First-principles data

When BaNiO3 (P63mc) is measured, the volume is 13.20 Å³/atom (diffraction). r2SCAN predicts that BaNiO3 (Pnma, #62) has an average volume per atom of 13 Å³/atom.
r2SCAN gives Sc2Co3Ru (R-3m) a maximum atomic magnetic moment μ_max of 1.71 μ_B, a magnetization of 0.60 T and a magnitude of the spin polarization at the Fermi level of 54 %.
PBEsol+DMFT predicts that Mn4Pd3Ni (I4/mmm, #139) (on the lattice of Mn4Co3Ni) has a largest long-lived d-shell local moment in the paramagnetic state of 3.487 μ_B and a largest instantaneous d-electron local moment of 3.639 μ_B.
r²SCAN+U gives AgFe2Mo3O12 (P-1) a stiffness coefficient c11 of 128 GPa, a stiffness coefficient c12 of 29.1 GPa, a stiffness coefficient c13 of 31.9 GPa, a stiffness coefficient c22 of 139 GPa, a stiffness coefficient c23 of 20.5 GPa and a stiffness coefficient c33 of 80.0 GPa.
r2SCAN predicts that HfZr3O8 (P1, #1) (+1.5% biaxial strain in the (001) plane) has an average volume per atom of 12 Å³/atom.
r²SCAN+rVV10 gives Rb2PbCl4 (Pbam, #55) an electron effective mass of 0.92 mₑ.
MACE-MPA-0 (machine-learned potential) gives a neutral Sc interstitial in Sc2BiSbTe6 (Cm, #8) (30-atom cell, from the pure elements) (remark: doubtful: it includes the strain energy of another functional's geometry) an E_f of -2.5 eV.
r2SCAN predicts that LaScRuGe2 (I-4m2, #119) has an unscreened Drude plasma energy of 3.27 eV, a minimum Drude plasma frequency over polarization directions of 2.48 eV, a lowest-energy plasmon of 15.33 eV, a percentage of solar radiation absorbed by an opaque slab of 50 %, a visible light transmittance of a 10 nm film of 24 % and a spectral width of the hyperbolic regime of 0.00 eV.
r2SCAN gives BaSr3Bi4O12 (P1, #1) a B0 of 118 GPa.
r²SCAN+rVV10 predicts that Ag2MnSiSe4 (Pmn21) (at 300 K) has a median mean free path of heat-carrying phonons of 13 nm, a median heat-carrier speed of 1.3 km/s and a median τ of heat-carrying phonons of 10 ps.
r²SCAN+rVV10 gives C8H20Cl4N2Pb (P2_1/c, #14) a shear modulus of 6.1 GPa, a modulus of elasticity in tension of 16.2 GPa, a Poisson's ratio of 0.33, a crystal density of 2.17 g/cm³, a bulk modulus of 15.6 GPa and a universal anisotropy index A^U of 0.95.
HSE06 predicts that MnRu2Ga (R-3m, #166) (+0.75% biaxial strain in the (10-10) plane) has a magnetization M of 0.0 μ_B/atom.
r2SCAN gives VMnAl2 (F-43m, #216) an unscreened plasma frequency of 2.57 eV, a root mean square (RMS) electron velocity on the Fermi surface of 2.61 ×10⁵ m/s, a λ × ρ0 of 23.8 ×10⁻¹⁶ Ω m² and a spin polarisation of the current of 40 %.
r²SCAN with HSE06 band edges predicts that the Mg vacancy in MgAs2 (I4_122, #98) (in the growth that favours it most) (remark: further charges may be stable) has a defect formation energy of the +2 charge state for EF at the valence band edge of 1.84 eV, a defect formation energy of the +1 charge state for EF at the valence band edge of 1.99 eV, a defect formation energy of the 0 charge state for EF at the valence band edge of 2.12 eV, a defect formation energy of the -1 charge state for EF at the valence band edge of 2.79 eV and a defect formation energy of the -2 charge state for EF at the valence band edge of 3.51 eV.
r²SCAN+rVV10 gives Y2TeS (R3m, #160) a B0 of 82 GPa.
r2SCAN predicts that La3Pd4Ga2 (C2/m, #12) (remark: metallic, and in good metals electrons carry most of the heat) has a bulk/shear modulus ratio of 6.02, a P-wave velocity VP of 3.51 km/s, a transverse acoustic velocity of 1.29 km/s, an average sound velocity of 1.47 km/s, a TD of 156 K and a minimum lattice contribution to the thermal conductivity of 0.43 W/(m·K).